nitratine (NaNO3) (R-3c): theory against experiment

C12: calculated: LDA 31.57 GPa; PBEsol 22.45 GPa; PET-OMAD-S (machine-learned potential) 21.46 GPa; MACE-MPA-0 (machine-learned potential) 18 GPa; r²SCAN 24.1 GPa | expt.: 18.9 GPa (nitratine, single crystal, 298 K); 21.01 GPa (ultrasonic); 21 GPa (by ultrasonic pulse echo, on a single crystal)
C13: calculated: r²SCAN 20.9 GPa; LDA 27.27 GPa; PBEsol 18.59 GPa; PET-OMAD-S (machine-learned potential) 17.33 GPa; MACE-MPA-0 (machine-learned potential) 15.33 GPa | expt.: 19.3 GPa (nitratine, single crystal, 298 K)
Heat capacity at 300 K: calculated: PBEsol 87.05 J/(K mol NaNO3); PET-OMAD-S (machine-learned potential) 89.9 J/(K mol NaNO3) | expt.: 92.88 J/(mol K) (heat capacity, 298 K)